Q: What does r2SCAN+rVV10 give for C8H8Br2CoN4 [I4122]?
A: The vibrational free energy (50 K) is 190 meV/atom, the vibrational free energy (100 K) is 189 meV/atom, the vibrational free energy (200 K) is 181 meV/atom, the vibrational free energy (298 K) is 170 meV/atom, the vibrational free energy (600 K) is 113 meV/atom and the vibrational free energy (1000 K) is 0.0 meV/atom.

Task: estimate the r²SCAN result for tetragonal CaZn₂Al₂ [P4/nmm, #129].
Answer: states at the Fermi level per eV per atom of its element (Ca 3d) 0.37, states at the Fermi level per eV per atom of its element (Zn 3d) 0.013 and states at the Fermi level per eV per atom of its element (Al 3p) 0.48

Task: estimate the r2SCAN+rVV10 result for NaCl-type magnesium telluride.
Answer: volume 26.0 Å³/atom
When MgTe (P63mc) is measured, the volume is 32.42 Å³/atom (diffraction).

Q: What does r2SCAN+U+rVV10 give for monoclinic MgMn₅Br₁₂ [C2/m, #12]?
A: The electron mass (along b) is 1.0 m_e and the electron mass (along a) is 1.1 m_e.

Task: estimate the HSE result for Rb6NbI12 [R-3].
Answer: computed gap of one spin 1.38 eV

Q: What does r2SCAN+rVV10 with HSE06 band edges give for a vacancy on the P sublattice (V_P) in monoclinic Ba₂CaAl₂P₄ [C2/m, #12] (site 4i at 0.47 0 0.25) (remark: further charges may be stable)?
A: The transition level above valence band (+2/+1) is 0.02 eV, the transition level below conduction band (+2/+1) is 1.00 eV, the transition level above valence band (+1/0) is 1.00 eV and the transition level below conduction band (+1/0) is 0.02 eV.

Q: What does MACE-MPA-0 (machine-learned potential) give for Ti2FePtSb2 [I-42d]?
A: The shear modulus (Hill average) is 49.27 GPa, the Young's modulus (Hill average) is 134.0 GPa, the elastic constant C11 is 239.6 GPa, the elastic constant C12 is 121.3 GPa, the elastic constant C13 is 115.4 GPa and the elastic constant C33 is 253.3 GPa.

Q: What does GGA-PBEsol give for ScMoFe4 [F-43m]?
A: The bulk modulus is 126 GPa.

Task: estimate the r²SCAN result for Nb3Sn on diamond(110).
Answer: interface energy 3.15 J/m²

Task: estimate the r²SCAN result for Ti2VSn [P4/mmm].
Answer: computed band gap 0.00 eV

Q: What does r²SCAN give for monoclinic EuTiO₃Cl [C2/m, #12] (at 300 K)?
A: The lattice thermal conductivity is 3.6 W/(m K), the isotopically pure lattice thermal conductivity is 3.7 W/(m K), the lattice thermal conductivity in 100 nm grains is 2.8 W/(m K), the lattice thermal diffusivity is 1.7 mm²/s, the isochoric heat capacity is 2.18 MJ/(m³ K) and the heat capacity weighted anharmonic linewidth percent of frequency is 2.9.

Task: estimate the HSE06 + SOC result for holes in the valence band of tetragonal MgGa₂SiAs₄ [I-42m, #121].
Answer: Seebeck coefficient at 600 K (doping 1e+18 per cm³) 577 μV/K, Seebeck coefficient at 600 K (doping 1e+19 per cm³) 382 μV/K, Seebeck coefficient at 600 K (doping 1e+20 per cm³) 208 μV/K and Seebeck coefficient at 600 K (doping 1e+21 per cm³) 88 μV/K

Q: What does HSE give for monoclinic CaZnP [C2/m, #12] (+3% uniaxial strain along [010])?
A: The volume is 21.7 Å³/atom.

Q: What does r2SCAN+rVV10 give for Sr2CaGaO [P4/mmm]?
A: The field gradient Vzz (Sr) is -4.58 ×10²¹ V/m², the field gradient's asymmetry (Sr) is 0.21, the quadrupole coupling size (Sr) is 33.8 MHz, the highest NQR line (Sr) is 5.61 MHz, the field gradient Vzz (Ca) is -7.32 ×10²¹ V/m² and the field gradient's asymmetry (Ca) is 0.00.

Task: estimate the HSE result for hexagonal Mo₂SnN [P6₃/mmc, #194].
Answer: density of states within about 0.2 eV of the Fermi level 0.560 states/eV per atom

Task: estimate the MS-PBEl result for NbVAs2Te2 [C2/c].
Answer: density of states within about 0.4 eV of the Fermi level 0.431 states/eV per atom, spin polarisation near the Fermi level 35.68 % and largest spin moment on one atom 1.751 μB